{"compound": "Bi2Sn2Se5", "space_group": "P-3m1", "method": "r2SCAN+rVV10", "vibrational entropy (50 K) [J/(mol K)]": 78.3, "vibrational entropy (100 K) [J/(mol K)]": 189.9, "vibrational entropy (200 K) [J/(mol K)]": 331.2, "vibrational entropy (298 K) [J/(mol K)]": 418.5, "vibrational entropy (600 K) [J/(mol K)]": 573.3, "vibrational entropy (1000 K) [J/(mol K)]": 687.6}
{"compound": "Ag2SO3", "space_group": "P21/c", "method": "r2SCAN", "vibrational entropy (50 K) [J/(mol K)]": 31.2, "vibrational entropy (100 K) [J/(mol K)]": 72.0, "vibrational entropy (200 K) [J/(mol K)]": 132.6, "vibrational entropy (298 K) [J/(mol K)]": 175.8, "vibrational entropy (600 K) [J/(mol K)]": 264.6, "vibrational entropy (1000 K) [J/(mol K)]": 337.2, "experimental value": "standard entropy 158.2 J/(mol K) (298 K, compiled table of standard values)"}
{"compound": "MgP₂O₆", "space_group": "C2/c, No. 15", "method": "r2SCAN", "vibrational entropy (50 K) [J/(mol K)]": 6.3, "vibrational entropy (100 K) [J/(mol K)]": 27.9, "vibrational entropy (200 K) [J/(mol K)]": 80.1, "vibrational entropy (298 K) [J/(mol K)]": 128.7, "vibrational entropy (600 K) [J/(mol K)]": 244.8, "vibrational entropy (1000 K) [J/(mol K)]": 347.4}
{"compound": "Ruddlesden-Popper Zr₂Ba₃S₇", "space_group": "P4₂/mnm, No. 136", "method": "r2SCAN+rVV10", "vibrational entropy (50 K) [J/(mol K)]": 66, "vibrational entropy (100 K) [J/(mol K)]": 170, "vibrational entropy (200 K) [J/(mol K)]": 330, "vibrational entropy (298 K) [J/(mol K)]": 438, "vibrational entropy (600 K) [J/(mol K)]": 640, "vibrational entropy (1000 K) [J/(mol K)]": 791}